AgHgOBr (P21/c) was studied in DFT-HSE06, where its calculated direct band gap equals 2.19 eV.

Within r2SCAN+U+rVV10, CrWCl6 (P2/m) is found to have a calculated direct band gap of 1.83 eV.

Within DFT-HSE06, C2HN3 (Cmc21) is found to have a calculated direct band gap of 6.44 eV.

IrSeBr (P63mc) was studied in DFT-HSE06, where its calculated direct band gap equals 2.37 eV.

Within DFT-r2SCAN, Na2ZrS3 (Imm2) is found to have a calculated direct band gap of 1.95 eV.

corundum-type V2O3 (R-3c) was studied in DFT-HSE06, where its calculated direct band gap equals 1.75 eV. Experiment gives V2O3 (monoclinic, C2/c) an optical gap of 0.66 eV (low-temperature insulating phase).

NaY2AgSe4 (P2/m) was studied in DFT-HSE06, where its calculated direct band gap equals 2.75 eV.

Within DFT-HSE06, K3NaW2O8 (P-3m1) is found to have a calculated direct band gap of 6.46 eV.

Within DFT-HSE06, TeOBr2Cl2 (P1) is found to have a calculated direct band gap of 2.97 eV.

Within DFT-HSE06, stibiocolumbite (NbSbO4) is found to have a calculated direct band gap of 3.81 eV and a calculated E_g (with SOC) of 3.71 eV. In experiments on NbSbO4 (Pna21), the band gap is 3.1 eV (powder, diffuse reflectance) and the band gap is 3.1 eV (powder).

Cs3Au3As2 (Cmce) was studied in DFT-HSE06, where its calculated direct band gap equals 1.85 eV.

Within DFT-HSE06, KVW3O12 (P1) is found to have a calculated direct band gap of 4.05 eV.

Ni2In-type strontium dihydride was studied in DFT-HSE06, where its calculated direct band gap equals 3.98 eV, its calculated density equals 3.58 g/cm^3 and its signed distance to the hull of all other phases (positive above) equals 45 meV per atom. Measurements on SrH2 (orthorhombic, Pnma) find a density of 3.26 g/cm³.

Within DFT-r2SCAN, CsRbS8 (C2) is found to have a calculated direct band gap of 2.03 eV.

MgV4O5 (I4/mmm) was studied in DFT-r2SCAN, where its calculated direct band gap equals 1.39 eV.

Within DFT-r2SCAN, half-Heusler LiMgBi is found to have a calculated direct band gap of 1.08 eV. Experiment gives LiMgBi (F-43m) a band gap of 0.4 eV (antifluorite type).

Within DFT-HSE06, Rb2BaSnPo4 (I-42m) is found to have a calculated direct band gap of 1.27 eV and a calculated E_g (with SOC) of 0.80 eV.

Within DFT-HSE06, CsNa2BP2 (I4/mmm) is found to have a calculated direct band gap of 2.85 eV.

Within DFT-HSE06, BaCu2S4 (P42/mnm) is found to have a calculated direct band gap of 1.09 eV.

RbB2F7 (C2) was studied in DFT-HSE06, where its calculated direct band gap equals 10.34 eV.

CdMn2O4 (I41/amd) was studied in DFT-PBE, where its calculated direct band gap equals 1.07 eV.

TlAg4CuSe3 (Aem2) was studied in DFT-HSE06, where its calculated direct band gap equals 0.79 eV.

Within DFT-HSE06, InGeSbO6 (P42nm) is found to have a calculated direct band gap of 2.74 eV, a calculated density of 6.73 g/cm^3 and a signed distance to the hull of all other phases (positive above) of 46 meV per atom.

BaMnAsF (P4/nmm) was studied in DFT-HSE06, where its calculated direct band gap equals 1.84 eV.

Within DFT-HSE06, Bi2SiO4Cl2 (C2/c) is found to have a calculated direct band gap of 4.20 eV.

Within DFT-HSE06, LaBiOS2 (P4/nmm) is found to have a calculated direct band gap of 1.25 eV. Measurements on LaBiOS2 (P4/nmm) find an optical gap of 1.0 eV (from a Tauc plot that assumes a direct transition, at an unstated temperature, by diffuse reflectance, on a powder).

Li2TcO3 (C2/m) was studied in DFT-r2SCAN, where its calculated direct band gap equals 1.55 eV.

La2HfN2Te2 (I4/mmm) was studied in DFT-HSE06, where its calculated direct band gap equals 1.23 eV.

Cs2PtBi2 (Cmcm) (no spin) was studied in r2SCAN+rVV10, where its calculated direct band gap equals 0.63 eV.

Pb2YSbO6 (C2/c) was studied in DFT-HSE06, where its calculated direct band gap equals 4.02 eV, its calculated density equals 8.28 g/cm^3 and its signed distance to the hull of all other phases (positive above) equals 27 meV per atom.

Within DFT-r2SCAN, NaOsO3 (Pnma) is found to have a calculated direct band gap of 0.65 eV. In experiments on NaOsO3 (Pnma), the band gap is 0.1 eV (extrapolated to 0 K, by optical conductivity).

Within DFT-HSE06, NaMg2Se2Cl (Cmc21) is found to have a calculated direct band gap of 3.52 eV.